Computed values

SnBrI₃ (#4)
functional: CAM-B3LYP
computed band gap: 5.02 eV

cubic scandia, Zr atom occupying a Sc lattice site
functional: r²SCAN
(+/-) defect level above the top of the valence band: 4.38 eV

Ti5WAl4 (P4/mmm)
functional: r²SCAN
formation energy per atom: -0.32 eV per atom

K₂SnAs₂ (#72), +1.6% uniaxial deformation along [010]
functional: PBEsol
computed minimum direct band gap: 1.068 eV

cubic Co₂MnSi(110) on tetragonal AgYTe₂(100)
functional: r2SCAN+rVV10
shortest nearest-neighbour distance across the interface: 2.55 Å
interfacial dipole: -0.76 eV

Fr2VCl5F (I4mm)
functional: r2SCAN+U+rVV10
volume: 29.6 A^3/atom

BaSn(AsO₄)₂ (#147)
functional: r²SCAN
elastic modulus c15: 0.2 GPa

AlMoO₃ (#162)
functional: r²SCAN
D_calc: 4.85 g/cm³
energy above the lowest-energy combination of other phases: 277 meV atom⁻¹
cohesion energy: 5.88 eV per atom

P-43n Ag3PO4(110) on Fd-3m ZnGa2O4(110)
functional: r2SCAN+rVV10 with HSE06 band edges
valence band offset of Ag₃PO₄ with respect to ZnGa₂O₄: 0.776 eV
conduction band offset of Ag₃PO₄ with respect to ZnGa₂O₄: -1.87 eV

Nb₇Rh (#166)
functional: r²SCAN
reflectivity (450 nm): 59 %
reflectivity (550 nm): 65 %
reflectivity (633 nm): 68 %
reflectivity (650 nm): 68 %

TlAl₃Te₅ (#198)
functional: r²SCAN
lattice thermal conductivity along the most conductive direction at room temperature (BTE, r2SCAN): 0.52 W/(m K)

Na₂Li₂OsO₆ (#162)
functional: r2SCAN + SOC
spin splitting ΔEVB: 0.00 meV
linear spin-splitting coefficient for holes: 0.00 eV Å
magnitude of the conduction-band spin splitting: 0.00 meV
conduction band spin splitting parameter αc: 0.00 eV Å

NaCu₃F₇ (#15), 300 K
functional: r²SCAN
κL along a in a single 100 nm grain: 1.8 W/(m K)
intragrain lattice thermal conductivity along b for a grain size of 100 nm: 1.1 W/(m K)
c-axis lattice thermal conductivity of a single 100 nm grain: 2.1 W/(m K)

Ca₂TiIr₃Ge₄ (#115)
functional: r²SCAN
real relative permittivity (n² − k²) at 633 nm: -7.5
imaginary part of the dielectric function at 633 nm: 19

Ba4Bi2O (I4/mmm), electrons
functional: r2SCAN + SOC
remark: The undoped crystal's own electrons and holes change the coefficient by 10 μV/K or more up to 10¹⁸ per cm³ at 600 K and up to 10¹⁹ at 900 K, and the second set's often at heavier doping and lower temperature too. Those values hang on the gap, and on giving electrons and holes the same relaxation time. r2SCAN usually makes a gap too narrow. HSE06 gives these bands a gap of 0.48 eV
maximum PF/τ at room temperature: 4.6 ×10¹⁰ W/(m K² s)

P-3m1 Pr2O2Se(0001) on I4/mmm Ba2HfS4(001)
functional: r2SCAN+rVV10
W_sep: 0.70 J/m^2
shortest nearest-neighbour distance across the interface: 2.57 Å
interfacial dipole: 0.23 eV

NdRuSi₂ (#11)
functional: r²SCAN
temperature coefficient of resistivity at room temperature: 0.38 % per K
77 K resistivity: 4.9 micro-ohm cm
8 nm wire resistivity at room temperature along the best of three axes: 51 micro-ohm cm
current-weighted carrier mean free path ℓ (300 K): 6.8 nm
Drude scattering time τ at room temperature: 10 fs
electronic contribution to the thermal conductivity at room temperature (Wiedemann–Franz law): 21 W/(m K)

C₁₂H₁₆CuN₂O₈ (#2)
functional: r2SCAN+rVV10
average electron effective mass: 19.00 m_0

HfZr₂TiHg₄ (#123)
functional: PBEsol
highest magnetic moment on any atom: 0.83 μB
saturation magnetization: 0.00 T
unsigned degree of spin polarisation at EF: 0.00 %
FM stabilisation energy against the most favourable competing order: -27 meV per magnetic atom

Sr2TiO3F2 (P4/nmm)
functional: r²SCAN
m*_DOS (electrons): 2.2 m_0
effective conduction band density of states (300 K): 8.3e+19 cm^-3
energy of the next conduction band above the lowest one: 0.00 eV
hole effective mass mp*: 1.5 m_0
mdh*: 3.1 m_0
valence-band effective DOS at room temperature: 1.4e+20 cm^-3

SrIn₂Se₂S₂ (#66)
functional: HSE06
computed min. direct gap: 2.99 eV
computed E_gap with SO coupling: 2.91 eV

ZnSnS (#11), at the lattice parameters of HgSnS
functional: HISS+SOC
computed band gap: 0.00 eV

VPt (P21/m), on the lattice of VNi
functional: revTPSS
D(E) averaged from about 0.2 eV below to about 0.2 eV above EF: 0.769 states/eV per atom
average band velocity magnitude at EF: 3.941 10⁵ m/s

MgZnSe2 (Pmn21), Li on Mg's site, in the growth that favours it most
functional: r2SCAN+rVV10 with HSE06 band edges
remark: further charges may be stable
charge-state 0 formation energy (EF at the VB maximum): 1.01 eV
charge-state -1 formation energy (EF at the VB maximum): 1.58 eV

Cu₂GeTeS₂ (#44)
functional: r²SCAN
electric field gradient Vzz at Cu: 4.14 ×10²¹ V/m²
asymmetry parameter η of the Cu EFG tensor: 0.13
Cu quadrupolar coupling magnitude: 22.0 MHz
highest NQR transition frequency for Cu: 11.0 MHz
electric field gradient Vzz at Ge: -4.33 ×10²¹ V/m²
asymmetry parameter η of the Ge EFG tensor: 0.41

Cs₂CuSb (#63)
functional: HSE06
computed min. direct gap: 1.98 eV
computed E_gap with SO coupling: 1.88 eV
computed spin-orbit-corrected direct band-gap energy: 1.98 eV

CsLiCdBr₄ (#11)
functional: r2SCAN+rVV10
energy spacing of the two uppermost valence bands: 0.14 eV

AgIn₂F₇ (#166)
functional: r²SCAN
hole effective mass mh* in the (001) plane: 11 m_0

TaMnIrNi (Pmmm)
functional: r²SCAN
D(E) averaged from about 0.2 eV below to about 0.2 eV above EF: 0.501 states/eV per atom
average band velocity magnitude at EF: 4.158 10⁵ m/s
degree of spin polarisation around EF: -74.45 %
maximum local spin moment: 3.172 μB

ZnSbI (#63)
functional: rVV10
bulk modulus: 23 GPa

cesium hexafluorohafnate (#164)
functional: LDA
a-axis lattice constant: 6.185 Å
lattice constant c: 4.792 Å
experiment: a = 6.39, c = 5 Å (diffraction)

ScGe/GaN(0001̄) metal-semiconductor junction
functional: r2SCAN with HSE06 band edges
remark: this method failed its lab check
n-SBH: 0.90 eV
p-SBH: 2.25 eV